Calculated properties

compound & symmetry & functional & RPA equilibrium volume [Å^3/atom] & measured \\
\hline
rhombohedral perovskite lanthanum gallium oxide & - & the RPA on the volume (on PBEsol's orbitals) & 11.83 & volume 11.91 Å³/atom (diffraction) \\
Rb2Pt3S4 & Fmmm & the RPA on the volume (on PBEsol's orbitals) & 24.36 & volume 25.59 Å³/atom (diffraction) \\
AgGaI4 & I-4 & the RPA on the volume (on PBEsol's orbitals) & 38.56 & - \\
ordered RbI0.75Br0.25 & R-3m & the RPA on the volume (on PBEsol's orbitals) & 46.60 & - \\